r2SCAN meta-GGA gives SrIn5 (space group F-43m) a volume of 28.5 Å³ per atom.

MS-B86bl gives YAgO3 (space group R-3c) a volume of 12.8 Å³ per atom.

r2SCAN meta-GGA gives V2LiKO6 (space group C2/c) a volume of 15.3 Å³ per atom.

r2SCAN meta-GGA predicts that Cd12Ge17B8O58 (space group P-4) has a volume of 11.1 Å³ per atom. When Cd12Ge17B8O58 (P-4) is measured, the volume is 11.02 Å³/atom (293 K, diffraction).

r2SCAN meta-GGA predicts that MgYLa2 (space group P4/mmm) has a volume of 34.1 Å³ per atom.

r2SCAN+U gives Ba2Sr6Ti5Re3O24 (space group C2/m) a volume of 12.6 Å³ per atom.

r2SCAN meta-GGA predicts that IrAg2BaF8 (space group P2/m) has a volume of 15.7 Å³ per atom.

r2SCAN+rVV10 predicts that LuYH4S4Cl2 (space group Pm) has a volume of 17.9 Å³ per atom.

r2SCAN meta-GGA gives AlCu2Pt3 (space group Cmmm) a volume of 13.7 Å³ per atom.

r2SCAN meta-GGA predicts that PtGaS (space group P21) has a volume of 17.3 Å³ per atom.

r2SCAN meta-GGA gives Ga2Ir2Y3 (space group Pbcm) a volume of 21.0 Å³ per atom.

DFT (PBEsol) gives Ir4Ta2ScYSb2P2 (space group Pm) a volume of 19.1 Å³ per atom.